Simulation summary

crystal & space group & system & theory & remark & result & measured \\
\hline
Ti$_{2}$Co$_{3}$Al & Cmmm & Ta at the Ti position, 1 in every 8 substituted & DFT-PBEsol & - & substitution energy 0.75 eV & - \\
LaYAuZn & P4mm & - & DFT-r2SCAN & - & V$_{zz}$(La) -4.75 ×10²¹ V/m²; η$_{Q}$(La) 0.00; magnitude of e²qQ/h at the La site 23.6 MHz; highest-frequency La NQR line 5.07 MHz; V$_{zz}$(Y) 3.34 ×10²¹ V/m²; η$_{Q}$(Y) 0.00 & - \\
C6H13Cl2CoN5O4 & P-1 & - & r2SCAN+rVV10 & - & average Bader charge of Co 1.39 e; average Bader charge of C 0.34 e; average Bader charge of O -1.25 e; average Bader charge of N -0.63 e; average Bader charge of H 0.47 e; average Bader charge of Cl -0.73 e & - \\
Ba$_{3}$Si$_{6}$O$_{12}$N$_{2}$ & P$\bar{3}$ & - & DFT-r2SCAN & - & E$_{f}$ -2.93 eV/atom & - \\
C$_{14}$H$_{4}$S$_{12}$ & P$\bar{1}$ & under biaxial strain of -1.2% in the (010) plane & N12-SX & - & calculated electronic band gap 2.01 eV & - \\
thortveitite-type Sc$_{2}$Ge$_{2}$O$_{7}$ & - & under biaxial strain of +0.75% in the (100) plane & rigid-ion Morse (force field) & without LO-TO splitting & maximum zone-center phonon frequency (no LO-TO splitting) 1047 cm⁻¹ & - \\
CuMgF$_{6}$ & P312 & - & r2SCAN shifted to the HSE06 gap & - & calculated blueshift of the absorption onset from the bandgap 0.12 eV; photon energy hν at the 10 per micron onset of direct absorption 1.99 eV; direct contribution to the absorption coefficient at 589 nm 25 per μm; limiting efficiency of a 0.5-micrometre-thick solar cell based on the direct absorption spectrum 22.5 % & - \\
BaHCl & P4/nmm & - & optB88-vdW & - & atomic volume 23.3 Å³ per atom & volume 23.29 Å³/atom (diffraction) \\
Tl$_{3}$TiBr$_{6}$ & P2$_{1}$/c & - & r2SCAN+U+rVV10 & - & magnitude of the Ti spin magnetic moment with spin-orbit coupling 0.89 μ_B; total spin moment (SOC included) 1.00 μB per formula unit & - \\
RbCaGaF$_{6}$ & Imma & - & DFT-r2SCAN & - & m$_{h}$* along c 1.6 m_0; hole effective mass along [010] 4.4 m_0 & - \\
SrMg3Si2 & C2/m & at 600 K & DFT-r2SCAN & - & frequency ω at which the normalized cumulative κ$_{L}$ of 100 nm grains reaches 50% 53 cm⁻¹; frequency ω at which the normalized cumulative κ$_{L}$ of 100 nm grains reaches 90% 170 cm⁻¹ & - \\
Ca3LaMg4 & P4/mmm & - & DFT-r2SCAN & - & magnetic moment per atom 0.06 μ_B/atom & - \\
KSnS$_{4}$ & P2$_{1}$/c & - & r2SCAN+rVV10 shifted to the HSE06 gap & - & calculated blueshift of the absorption onset from the bandgap 0.24 eV; photon energy hν at the 10 per micron onset of direct absorption 3.20 eV; direct contribution to the absorption coefficient at 589 nm 0.00 per μm; limiting efficiency of a 0.5-micrometre-thick solar cell based on the direct absorption spectrum 11.2 % & - \\
MoO3-II & P21/m & O vacancy, site 2e at 0.6 0.25 0.18 & r2SCAN+rVV10 with HSE06 band edges & further charges may be stable & zero-phonon line for hole capture in charge state +1 2.04 eV; mean phonon energy ħω for hole capture at q = +1 90 meV & - \\
Y$_{2}$ScCu & P4mm & - & DFT-r2SCAN & - & shortest Sc–Cu distance 2.79 Å; shortest Y–Cu distance 3.04 Å; shortest Y–Sc distance 3.21 Å & - \\
Al–Si–Y–O glass (19 at.% Al, 9.5 at.% Si, 9.5 at.% Y and 61.9 at.% O) & - & - & DFT-HSE06 & a learned potential made the glass & calculated E$_{g}$ (with band tails) 5.577 eV & - \\